DFT results

HfZr2Ag [P4/mmm], +1% biaxial strain in the (110) plane | LAK | electronic density of states near the Fermi level (within about 0.2 eV) 0.765 states/eV per atom | ⟨v_F⟩ 2.760 10⁵ m/s
WAl [P-6m2] | r2SCAN meta-GGA | electronic density of states near the Fermi level (within about 0.2 eV) 0.558 states/eV per atom | ⟨v_F⟩ 6.681 10⁵ m/s
NbPt6Ga [P4/mmm] | DFT (PBEsol) | electronic density of states near the Fermi level (within about 0.2 eV) 0.334 states/eV per atom | polycrystalline shear modulus in the Voigt-Reuss-Hill approximation 95.66 GPa | Hill Young's modulus E_H 255.4 GPa | elastic stiffness c11 359.1 GPa | elastic stiffness c12 212.8 GPa | elastic stiffness c13 207.5 GPa
Fe6SiGe2 [P-62m] | HSE12 (remark: doubtful: it relaxed to a cell whose proportions differ from the given one's by over 8%) | electronic density of states near the Fermi level (within about 0.2 eV) 0.285 states/eV per atom | spin polarization ratio near the Fermi energy -44.40 % | max. atomic spin moment m_s 3.222 μ_B
Cr4Ru [I4/m], -2% biaxial strain in the (100) plane | r2SCAN meta-GGA | electronic density of states near the Fermi level (within about 0.2 eV) 1.052 states/eV per atom | ΔE vs. the undeformed cell 13.91 meV atom⁻¹ | average of the two in-plane principal stresses (tension taken as positive) -9.825 GPa
La2AlSi [Pmc21], (010) facet, 6.1 Å film | DFT (PBEsol) | electronic density of states near the Fermi level (within about 0.2 eV) 1.175 states/eV per atom
Ni8Ag [I4/mmm] | DFT (PBEsol) | electronic density of states near the Fermi level (within about 0.2 eV) 1.792 states/eV per atom | spin polarization ratio near the Fermi energy -80.02 % | max. atomic spin moment m_s 0.596 μ_B
Ta2RuAl [Immm], on the lattice of Mo2RuAl | MS2 | electronic density of states near the Fermi level (within about 0.2 eV) 0.619 states/eV per atom | ⟨v_F⟩ 4.231 10⁵ m/s
TiVS3Se [Cm] | r2SCAN meta-GGA | electronic density of states near the Fermi level (within about 0.2 eV) 0.329 states/eV per atom | spin polarization ratio near the Fermi energy 76.55 % | max. atomic spin moment m_s 1.199 μ_B
Ba2Zn2Al [C2/m], (010) surface, 7.4 Å film | r²SCAN+SOC (remark: doubtful) | electronic density of states near the Fermi level (within about 0.2 eV) 0.656 states/eV per atom
CaLa2GeO [P4/mmm] | HSEsol+SOC | electronic density of states near the Fermi level (within about 0.2 eV) 0.674 states/eV per atom
Ca3RhCu [Pmmn], (001) facet, 12.9 Å film | rVV10 | electronic density of states near the Fermi level (within about 0.2 eV) 0.430 states/eV per atom
MgCd2SnO4 [R3m] | LDA+U | electronic density of states near the Fermi level (within about 0.2 eV) 0.103 states/eV per atom
ordered YCuGe0.5Sn0.5 [P3m1], (11-20) facet, 8.7 Å film | r²SCAN+SOC (remark: doubtful) | electronic density of states near the Fermi level (within about 0.2 eV) 0.333 states/eV per atom
Cu7Si2 [P-3m1] | HSEsol | electronic density of states near the Fermi level (within about 0.2 eV) 0.183 states/eV per atom
CuNi3Al4 [Cmmm] | DFT (PBEsol) | electronic density of states near the Fermi level (within about 0.2 eV) 0.319 states/eV per atom | polycrystalline shear modulus in the Voigt-Reuss-Hill approximation 77.07 GPa | Hill Young's modulus E_H 199.8 GPa | ν_H 0.296 | polycrystalline longitudinal sound velocity 6.646 km/s | polycrystalline shear wave velocity 3.577 km/s
V6Ga2C [I4/mmm], (101) surface, 8.8 Å film | DFT (PBEsol) | electronic density of states near the Fermi level (within about 0.2 eV) 0.843 states/eV per atom
purple plague (AuAl2), -2% biaxial strain in the (111) plane | DFT-LDA | electronic density of states near the Fermi level (within about 0.2 eV) 0.294 states/eV per atom | ⟨v_F⟩ 10.64 10⁵ m/s | ΔE vs. the undeformed cell 8.055 meV atom⁻¹ | average of the two in-plane principal stresses (tension taken as positive) -3.872 GPa
VMn2Ga [Fm-3m] | DFT (PBEsol) (remark: doubtful) | electronic density of states near the Fermi level (within about 0.2 eV) 0.748 states/eV per atom | ⟨v_F⟩ 2.148 10⁵ m/s | spin polarization ratio near the Fermi energy -87.95 % | max. atomic spin moment m_s 1.315 μ_B [measured: ordered moment = -1.28 μB (for Mn, 295 K, neutron diffraction at room temperature)]
Ti3Ni3GeSi2 [P-62m], (10-10) facet, 10.5 Å film | DFT-LDA | electronic density of states near the Fermi level (within about 0.2 eV) 0.745 states/eV per atom
Zr4C2TeSe [P-6m2], (11-20) surface, 6.9 Å film | DFT-LDA | electronic density of states near the Fermi level (within about 0.2 eV) 0.611 states/eV per atom
IrRhZnAl [F-43m], (110) facet, 4.2 Å film | DFT (PBEsol) | electronic density of states near the Fermi level (within about 0.2 eV) 0.937 states/eV per atom
CdIrLi2 [I4/mmm] | r2SCAN meta-GGA (remark: doubtful) | electronic density of states near the Fermi level (within about 0.2 eV) 0.357 states/eV per atom | ⟨v_F⟩ 6.074 10⁵ m/s
YC6 [R-3m], on the lattice of CaC6 | DFT (PBEsol) | electronic density of states near the Fermi level (within about 0.2 eV) 0.229 states/eV per atom
Nb2PtPd [I4/mmm], on the lattice of Nb2PtNi | WC | electronic density of states near the Fermi level (within about 0.2 eV) 0.641 states/eV per atom | ⟨v_F⟩ 5.778 10⁵ m/s
CrB-type TaB, +0.8% biaxial strain in the (001) plane | TM | electronic density of states near the Fermi level (within about 0.2 eV) 0.218 states/eV per atom | ⟨v_F⟩ 6.458 10⁵ m/s | ΔE vs. the undeformed cell 2.700 meV atom⁻¹ | average of the two in-plane principal stresses (tension taken as positive) 4.838 GPa
Fe [R-3m], (0001) surface, 19.3 Å film | DFT (PBEsol) | electronic density of states near the Fermi level (within about 0.2 eV) 1.319 states/eV per atom
NbRh [P2/m] | BEEF-vdW | electronic density of states near the Fermi level (within about 0.2 eV) 1.020 states/eV per atom
ZrPt2S2Te4 [P3m1], +1.5% biaxial strain in the (0001) plane | HISS | electronic density of states near the Fermi level (within about 0.2 eV) 0.225 states/eV per atom
WZnO2 [R-3m] | mBEEF | electronic density of states near the Fermi level (within about 0.2 eV) 0.410 states/eV per atom | ⟨v_F⟩ 6.002 10⁵ m/s
Ge3Si4C3 [Cm], at 12 GPa | GFN1-xTB (tight binding) (remark: doubtful: it relaxed to a cell whose proportions differ from the given one's by over 8%) | electronic density of states near the Fermi level (within about 0.2 eV) 0.084 states/eV per atom
VW [Fd-3m], +1.5% biaxial strain in the (111) plane | LDA (VWN) | electronic density of states near the Fermi level (within about 0.2 eV) 0.878 states/eV per atom | ⟨v_F⟩ 5.232 10⁵ m/s